DFT results

| Formula | Symmetry | Method | Remark | Incompressibility [GPa] | experimental value |
|---|---|---|---|---|---|
| TaCoRuAl5 | #25 | MACE-MPA-0 (machine-learned potential) | doubtful: it relaxed to a cell whose proportions differ from the given one's by over 8% | 162 | - |
| SrRhSn3 | #107 | r2SCAN meta-GGA | - | 70 | - |
| CrGeOS | Amm2 | r²SCAN+rVV10 | - | 48 | - |
| AgPt4Se8 | #216 | r2SCAN meta-GGA | - | 65 | - |
| TaMo2CN2 | #8 | DFT (PBEsol) | - | 369 | - |
| RbAgF2 | #166 | vdW-DF2 | - | 25 | - |
| ScWO4 | Cmmm | r2SCAN meta-GGA | - | 221 | - |
| rock-salt YN | Fm-3m | r²SCAN+rVV10 | - | 173 | - |
| Sr2PdCuSb2 | P-6m2 | r²SCAN+rVV10 | - | 60 | - |
| TaNb6Ga | #200 | r2SCAN meta-GGA | - | 177 | - |
| Zr3HfTi2Ge2Si | #38 | PET-OMat-S (machine-learned potential) | - | 124 | - |
| B1 ZrC | - | PBE0 | - | 239 | bulk modulus = 223.1 GPa |
| Sc2Zr2Co2In5 | #10 | r2SCAN meta-GGA | - | 86 | - |
| ZnFe2O4 | #74 | r²SCAN+U | - | 192 | ZnFe2O4 (Fd-3m): bulk modulus = 174 GPa (powder, synchrotron X-ray diffraction in He or Ne) |
| Zr4Co3NiSi4 | #6 | PET-OMat-S (machine-learned potential) | - | 157 | - |
| Mg2Hf2Ti | #139 | PET-OMat-S (machine-learned potential) | - | 65 | - |
| Ca2Ag3AuGa4 | P-4m2 | r2SCAN meta-GGA | - | 70 | - |
| Li2AgP | #194 | r2SCAN meta-GGA | - | 55 | - |
| Mn4Fe2Ga3 | C2/m | r2SCAN meta-GGA | - | 117 | - |
| Ba9B60O20 | #5 | r2SCAN meta-GGA | - | 156 | - |
| Mn4CoNi3Ge4 | #6 | r2SCAN meta-GGA | - | 118 | - |
| Ca3AlGe2 | Pnma | r2SCAN meta-GGA | - | 42 | - |
| LiNbPd16Zn8Al6 | #225 | r2SCAN meta-GGA | - | 160 | - |
| bcc Ta | - | r²SCAN+rVV10 | - | 208 | bulk modulus = 194 GPa (isothermal, pressure derivative fixed from ultrasonics, diamond anvil cell XRD) |